AgMn2AlTe4 in P-4m2 by r2SCAN+rVV10 → mass density 5.50 g/cm^3, decomposition energy (negative if stable) 64 meV/atom, cohesive energy (E_coh) 3.40 eV/atom
HgCd2S3 in Cc, nitrogen on the sulfur site (N_S), site 4a at 0.37 0.25 0.63 by r2SCAN+rVV10 with HSE06 band edges → (+3/+2) CTL above the VBM 0.28 eV, (+3/+2) CTL below the CBM 1.24 eV
icosahedral boron arsenide (B6As), selenium on the arsenic site (Se_As), in the growth that favours it most by r2SCAN with HSE06 band edges (remark: further charges may be stable) → defect formation enthalpy with the Fermi energy at midgap 0.23 eV
FrAlH4 in I41/amd by r2SCAN shifted to the HSE06 gap → optical absorption edge at 1 μm⁻¹ (direct transitions only) 5.89 eV, calculated absorption onset relative to the band gap 0.37 eV, optical absorption edge at 10 μm⁻¹ (direct transitions only) 6.54 eV, α_dir(589 nm) 0.00 per μm, ideal PCE at 0.5 μm absorber thickness (direct transitions only) 0.0 %
Ba2InTiS5 in Cmc21, at 600 K by r2SCAN+rVV10 → frequency at 50% cumulative lattice thermal conductivity for 100 nm grains 42 cm^-1, frequency at 90% cumulative lattice thermal conductivity for 100 nm grains 151 cm^-1
NiZn2Si2 in C2/m by r2SCAN meta-GGA → imaginary part of the dielectric constant due to interband transitions at 3 eV 22, imaginary part of the dielectric constant due to interband transitions at 5 eV 9.8
Sr5CaO6 in C2/m by r2SCAN meta-GGA → cv at 298 K 0.464 J/(g K)
LaPt4Zn6 in P-6m2 by r2SCAN meta-GGA → imaginary part of the dielectric constant due to interband transitions at 3 eV 9.7, imaginary part of the dielectric constant due to interband transitions at 5 eV 5.9
TiAl (101)/GeO2 (110) (rutile structure) interface by r2SCAN+rVV10 (remark: this method failed its lab check) → reversible work per unit area to separate the interface into two free surfaces 2.20 J m⁻², work of adhesion (capped at twice the metal surface energy) 2.20 J m⁻², contact angle θ 86 °
chalcopyrite cadmium germanium diphosphide in I-42d, on the r2SCAN structure by B3LYP → calculated energy gap 1.9 eV [experiment: band gap 1.72 eV]
RhPd3Si2 in Pmc21 by r2SCAN meta-GGA → Vzz at the Rh nucleus -2.16 ×10²¹ V/m², EFG asymmetry parameter η at the Rh site 0.21
Ca2Rh3Ni in R-3m, -2% uniaxial strain along [1-100] by r2SCAN meta-GGA → lowest ω_opt(Γ) (< 0 if imaginary) 97.80 cm^-1
ordered BaSn0.5Ge0.5 in Amm2, +1.5% biaxial strain in the (001) plane by HSE06 hybrid DFT → DOS within ~0.2 eV of EF 0.245 states/eV per atom, mean magnitude of the group velocity on the Fermi surface 3.179 10⁵ m/s, energy relative to the unstrained structure 2.828 meV/atom, direction-averaged in-plane stress σip (positive for tension) 0.825 GPa
SrCd2Ga2 in I4/mmm by r2SCAN meta-GGA → calculated energy gap 0.0 eV
CsCl-type PrZn by r2SCAN meta-GGA → enthalpy of formation -0.3 eV/atom
C12H8O14Sr2 in P-1, n-type carriers by r2SCAN with spin–orbit coupling (remark: The electrons are so heavy that they may hop rather than move in bands, which the calculation assumes) → thermoelectric power (TEP) at 600 K with doping of 1e+18 per cubic centimetre -732 μV/K, thermoelectric power (TEP) at 600 K with doping of 1e+19 per cubic centimetre -533 μV/K, thermoelectric power (TEP) at 600 K with doping of 1e+20 per cubic centimetre -333 μV/K, thermoelectric power (TEP) at 600 K with doping of 1e+21 per cubic centimetre -120 μV/K
RhPt7B3 in Cm by r2SCAN meta-GGA → enthalpy of formation -0.2 eV/atom
SnNbS2 in P63/mmc by HSE06 hybrid DFT → calculated band gap including spin-orbit coupling 0.00 eV
Hg2BeTe3 in Cmc21, tellurium antisite on the mercury site (Te_Hg), in the growth that favours it most by r2SCAN+rVV10 with HSE06 band edges (remark: further charges may be stable) → formation energy at the VBM for charge state +2 1.09 eV, formation energy at the VBM for charge state +1 1.16 eV, formation energy at the VBM for charge state 0 1.33 eV, formation energy at the VBM for charge state -1 2.28 eV, formation energy at the VBM for charge state -2 3.14 eV
FeCo14Ir in Amm2 by r2SCAN meta-GGA → calculated energy gap 0.0 eV
ZnSiAsP in I212121, As vacancy by r2SCAN with HSE06 band edges → zero-phonon energy for hole capture at a centre of charge -1 0.95 eV, relaxation energy for hole capture in charge state -1 0.43 eV, mean energy of the phonons coupled to hole capture by a centre of charge -1 14 meV, lower-bound Huang-Rhys factor for capture of a hole by the defect with charge -1 31.8, classical activation energy for non-radiative capture of a hole by the defect with charge -1 0.15 eV, vertical emission energy for radiative hole capture by the -1 state 0.51 eV
Ca2CuAl3 in P63/mmc by r2SCAN meta-GGA → enthalpy of formation -0.3 eV/atom
CeNiSnH in Pnma by r2SCAN meta-GGA → magnetic moment 0.0 μ_B/atom
CuPtO2 in Pmna by r2SCAN shifted to the HSE06 gap → refractive index along the a axis at 589 nm 3.21, refractive index for 589 nm light polarised parallel to the b-axis 2.98, n (E ∥ c, λ = 589 nm) 2.94